{"formula": "AlAuTe2", "sg": "Ibam", "case": "Al self-interstitial, in the growth limit that most favours this defect", "xc": "r2SCAN+rVV10 with HSE06 band edges", "remark": "further charges may be stable", "defect formation energy with E_F halfway between the VBM and CBM [eV]": 2.44}
{"formula": "SnSeS", "sg": "C2/m", "xc": "r2SCAN+rVV10", "c_v at 298 K [J/g·K]": 0.304}
{"formula": "BiAu2K4Sb", "sg": "Amm2", "xc": "r2SCAN+rVV10", "n-type DOS effective mass [m0]": 0.44, "conduction band effective density of states N_c at 300 K [cm^-3]": 7.3e+18, "spacing of the two lowest CBs [eV]": 0.34, "hole effective mass [m0]": 1.6, "hole DOS mass m_dh [m0]": 1.5, "300 K effective density of valence-band states N_V [cm^-3]": 4.7e+19}
{"formula": "GaBaF6", "sg": "R-3m", "xc": "r2SCAN", "ε_1 at 633 nm": 1.2, "Im(ε) at 633 nm": 0.04}
{"formula": "magnesium orthovanadate", "sg": "Cmce", "case": "-0.5% equibiaxial strain in (001)", "xc": "GAM", "cell volume per atom [Å³/atom]": 11.4}
{"formula": "Fe23O25", "sg": "P-1", "xc": "r2SCAN+U", "single-crystal elastic constant C44 [GPa]": 69.2, "single-crystal elastic constant C55 [GPa]": 56.9, "single-crystal elastic constant C66 [GPa]": 70.4, "single-crystal elastic constant C14 [GPa]": 6.6, "single-crystal elastic constant C15 [GPa]": -6.5, "single-crystal elastic constant C16 [GPa]": -4.6}
{"formula": "L12 Pt3Cr", "case": "-3% equibiaxial strain in (110)", "xc": "r2SCAN", "density of states within about 0.2 eV of the Fermi energy [states/eV per atom]": 1.012, "mean Fermi velocity ⟨v_F⟩ [10⁵ m/s]": 3.732, "DOS spin polarization near E_F [%]": 50.55, "largest atomic spin magnetic moment [Bohr magnetons]": 2.882, "measured": "unstrained Pt3Cr (Pm-3m): ordered moment = 2.88 μB (for Cr, polarized neutron diffraction)"}
{"formula": "InPtHf", "sg": "P-62c", "xc": "r2SCAN", "free-carrier plasma frequency [eV]": 1.55, "Fermi velocity v_F (rms) [×10⁵ m/s]": 2.25, "interconnect figure of merit ρλ [×10⁻¹⁶ Ω m²]": 50.1, "minimum unscreened plasma frequency [eV]": 0.99, "largest principal value of ω_p [eV]": 2.29, "ρ × λ (best axis) [×10⁻¹⁶ Ω m²]": 26.2}
{"formula": "BiSn3", "sg": "P4/mmm", "xc": "r2SCAN+rVV10", "bare Drude plasma energy [eV]": 9.34, "minimum unscreened plasma energy over polarizations [eV]": 8.76, "lowest plasmon excitation energy [eV]": 13.90, "−ε_1/ε_2 at 633 nm": 3.7, "solar absorptance of an opaque sample [%]": 8, "daylight transmission at 10 nm thickness [%]": 19}
{"formula": "La2NiPdGe4", "sg": "Amm2", "xc": "r2SCAN", "nickel electric field gradient (V_zz) [×10²¹ V/m²]": 1.66, "nickel electric field gradient (EFG) asymmetry parameter": 0.86, "abs(C_Q) for Ni [MHz]": 6.51, "highest nuclear quadrupole resonance frequency of nickel [MHz]": 3.64}
{"formula": "Zn7Au12Cu", "sg": "R-3", "xc": "r2SCAN", "ρλ along the worst axis [×10⁻¹⁶ Ω m²]": 18.2}
{"formula": "beta-tungsten monoboride", "sg": "Cmcm", "case": "uniaxial ε_[010] = +2.4%, ε_⊥ = 0", "xc": "HISS", "lowest optical phonon frequency at Γ (imaginary shown as negative) [1/cm]": 146.6}
{"formula": "Ir6YK3O19", "sg": "R3", "xc": "r2SCAN", "ΔH_f [eV per atom]": -1.23}
{"formula": "FeB-type CuLa", "xc": "LDA", "density of states within about 0.2 eV of the Fermi energy [states/eV per atom]": 0.687}
{"formula": "CsCuPSe3", "sg": "P21/c", "xc": "r2SCAN+rVV10", "valence-band separation E_v1 − E_v2 [eV]": 0.04}
{"formula": "SrCuScSeS2", "sg": "Cmcm", "case": "electrons", "xc": "HSE06 + SOC", "Seebeck coefficient S at T = 600 K and doping concentration 1e+18 cm⁻³ [uV/K]": -562, "Seebeck coefficient S at T = 600 K and doping concentration 1e+19 cm⁻³ [uV/K]": -366, "Seebeck coefficient S at T = 600 K and doping concentration 1e+20 cm⁻³ [uV/K]": -181, "Seebeck coefficient S at T = 600 K and doping concentration 1e+21 cm⁻³ [uV/K]": -61}
{"formula": "anatase TiO2", "sg": "I41/amd", "case": "Mg on Ti's site next to interstitial H", "xc": "HSE06", "remark": "the host may rearrange around Mg_Ti–H_i(+1)", "μ_spin(q = +1) [Bohr magnetons]": 0}
{"formula": "CdMg2Te3", "sg": "Cc", "case": "substitutional Bi impurity at the Te site (site 1 of 3), 1 in every 18 substituted", "xc": "MACE-MPA-0+D3(BJ) (machine-learned potential)", "substitution energy E_sub [eV]": 1.68}
{"formula": "scandium oxyiodide", "case": "substitutional S impurity at the O site (site 2 of 2) in a sheet, 1 in every 8 substituted", "xc": "PBEsol", "remark": "doubtful", "ionization potential [eV]": 5.85}
{"formula": "Zn8Ca3Sr", "sg": "P3m1", "xc": "r2SCAN", "zinc 3d occupation number per atom": 10, "occupied Zn 3d band center relative to the Fermi level [eV]": -7.31}
{"formula": "Ga4GeO8(20-1)/BaAgP(0001) interface", "xc": "r2SCAN+rVV10 with HSE06 band edges", "band offset VBM(Ga4GeO8) − VBM(BaAgP) [eV]": -4.95, "band offset CBM(Ga4GeO8) − CBM(BaAgP) [eV]": -1.44}
{"formula": "RuFeCo2S5", "sg": "Pca21", "xc": "r2SCAN+rVV10", "calculated minimum vertical gap between the valence and conduction bands [eV]": 0.12}
{"formula": "MoV2TiO6", "sg": "R3", "case": "(11-20)-plane biaxial strain: +2.4%, cell clamped out of plane", "xc": "PET-OMat-S (machine-learned potential)", "lowest optical phonon frequency at Γ (imaginary shown as negative) [1/cm]": 177.3}
{"formula": "Ag2Pd15La2", "sg": "R-3m", "xc": "r2SCAN", "La-5d N(E_F) per eV per La atom": 0.26, "La-4f N(E_F) per eV per La atom": 0.027, "Pd-4d N(E_F) per eV per Pd atom": 1.07, "Ag-4d N(E_F) per eV per Ag atom": 0.058}